Calculated properties

r²SCAN run on LiCuZn6 (Pmm2) finished: wavelength (dip in reflectance) = 670 nm, reflectance (dip in reflectance) = 49 %
r2SCAN+rVV10 run on (10-14)-oriented thallium antimony telluride surface (R-3m), outermost layer Te, subsurface TlSb finished: theoretical gap at face = 0.20 eV
HSE06+D3(BJ) run on 1T-tantalum diselenide, [1-100] axis strained uniaxially by +1% finished: volume = 20.3 Å³ per atom [experiment: unstrained TaSe2 (P63/mmc): volume = 21.75 Å³/atom (diffraction)]
r²SCAN run on Ba3SrNb2O9 (P63/m) finished: vibrational free energy (50 K) = 53 meV/atom, vibrational free energy (100 K) = 50 meV/atom, vibrational free energy (200 K) = 35 meV/atom, vibrational free energy (298 K) = 11 meV/atom, vibrational free energy (600 K) = -99 meV/atom, vibrational free energy (1000 K) = -303 meV/atom
HSE run on CdZn4Te5 (P3m1), +2% (0001) biaxial strain finished: theoretical band gap = 1.84 eV
r2SCAN+rVV10 run on (101)-oriented Li2SnSiS4 surface (I-42m) finished: surface energy = 0.41 J/m²
r2SCAN+rVV10 run on Zr2TiTe4 (C2/m) finished: energy of formation = -1.02 eV per atom
r²SCAN run on Ba3PaO6 (R-3) finished: net moment = 0.10 μB per atom
r2SCAN+rVV10 run on MnIn15Te7Se16Br (Cm) finished: shear modulus = 11 GPa, Young's modulus = 27 GPa
r²SCAN run on Zr2V3W (R-3m) finished: nearest neighbours (V–W) = 2.58 Å, nearest neighbours (Zr–V) = 3.01 Å
r2SCAN+D3(BJ) run on CdSn3O4 (Amm2) finished: lattice constant a = 3.871 Å, lattice constant b = 7.468 Å, lattice constant c = 9.313 Å, density = 6.570 g/cm³, mean distance to the nearest neighbour = 2.164 Å, shortest distance from Cd to its first shell of neighbours = 2.246 Å
r2SCAN+rVV10 run on amorphous As5Sb25Se25Te45 (remark: a learned potential made the glass; this method failed its lab check; its conductivities tend to be low) finished: Allen-Feldman thermal conductivity at 300 K = 0.147 W/(m K), thermal diffusivity at 300 K = 0.122 mm²/s
r²SCAN run on Ca2Ni7P4 (Pmn21) finished: bulk modulus = 140 GPa
r2SCAN+rVV10 run on Pb3Bi2Te6 (R-3m) finished: field gradient Vzz (Bi) = 0.165 ×10²¹ V/m², field gradient's asymmetry (Bi) = 0.00, quadrupole coupling size (Bi) = 1.69 MHz, highest NQR line (Bi) = 0.281 MHz
r2SCAN+rVV10 run on P63/mmc Hf(0001) on R-3m RbHoO2(10-14) (remark: this method failed a lab check: work of separation) finished: work of separation = 1.39 J/m²
r2SCAN+SOC run on copper germanium telluride (Imm2), p-type conduction (remark: The undoped crystal's own electrons and holes change the coefficient by 10 μV/K or more up to 10²¹ per cm³ at 300 K, up to 10²¹ at 600 K and up to 10²¹ at 900 K, and the second set's often at heavier doping and lower temperature too. Those values, of which some even have their sign reversed, hang on the overlap, and on giving electrons and holes the same relaxation time. r2SCAN can close a real gap) finished: highest power factor over relaxation time (300 K) = 2.1 ×10¹⁰ W/(m K² s), highest power factor over relaxation time (600 K) = 7.4 ×10¹⁰ W/(m K² s), highest power factor over relaxation time (900 K) = 13 ×10¹⁰ W/(m K² s)
HSE run on TlCoInF6 (C2/m) finished: theoretical least direct gap = 3.90 eV, theoretical band gap with spin-orbit coupling = 3.61 eV
r2SCAN+rVV10 run on (101)-oriented Cs2BaTiSe5 surface (P212121) finished: surface energy = 0.31 J/m²
r²SCAN run on Pt2PdIn (P21/m) finished: mean Bader charge (Pt) = -0.39 e, mean Bader charge (Pd) = -0.18 e, mean Bader charge (In) = 0.96 e
PET-OMAD-S (machine-learned potential) run on Hg2GeSiAs4 (Aem2) finished: transverse speed of sound in a polycrystal = 1.868 km/s, elastic Debye temperature = 214.2 K
r2SCAN+rVV10 shifted to the HSE06 gap run on GaCl4 (C2/m) finished: refractive index at long wavelengths = 1.72, electronic permittivity = 2.95, refractive index at 589 nm = 1.74, birefringence at long wavelengths = 0.211, birefringence at 589 nm = 0.233, Abbe number = 37
HSE run on indium gallium zinc oxide (R3m), bismuth at the indium position (BiIn) (remark: further charges may be stable) finished: zero phonon line (hole capture at charge 0) = 1.53 eV, relaxation energy (hole capture at charge 0) = 0.76 eV, mean phonon energy (hole capture at charge 0) = 58 meV, lower bound on the Huang Rhys factor (hole capture at charge 0) = 13.0, classical barrier to nonradiative capture (hole capture at charge 0) = 0.19 eV, emission peak if radiative (hole capture at charge 0) = 0.77 eV
r2SCAN+U run on RbIn2UBr6 (R3) finished: electron mass (in the ab plane) = 2.2 m_e, electron mass (along c) = 2.1 m_e
r²SCAN run on K2NbO3F (I4mm) finished: energy above hull = 0.0 meV/atom, cohesive energy = 5.33 eV/atom, density = 3.68 g/cm³
r²SCAN run on amorphous Si0.51Mg0.49O1.51 (remark: a learned potential made the glass) finished: static dielectric constant = 6.978
r2SCAN+rVV10 run on CsKWSe4 (P21/m) finished: mean Bader charge (Cs) = 0.82 e, mean Bader charge (K) = 0.83 e, mean Bader charge (W) = 1.47 e, mean Bader charge (Se) = -0.78 e
MS2 run on AgNbO3 (Pmc21) finished: energy of formation = -1.88 eV per atom
r2SCAN+U run on AlCrF5 (Immm) finished: net moment = 0.57 μB per atom
r²SCAN run on Sr2RuH6 (Fm-3m) finished: static permittivity = 9.8
r2SCAN+U run on MgIn6WO12 (P-1) finished: mean phonon frequency (Mg) = 349 cm-1, mean phonon frequency (In) = 172 cm-1, mean phonon frequency (W) = 173 cm-1, mean phonon frequency (O) = 430 cm-1
HSE06+BSE run on AlB7N8 (P3m1), -0.5% biaxial strain in the (0001) plane finished: binding energy of the lowest direct exciton = 0.837 eV, energy of the lowest bright exciton = 5.157 eV, refractive index at 589 nm with excitons = 2.152
r2SCAN+D3(BJ)-ATM run on (11-20)-oriented iridium trioxide surface (R-3c), 4.8 Å thick finished: work function = 7.01 eV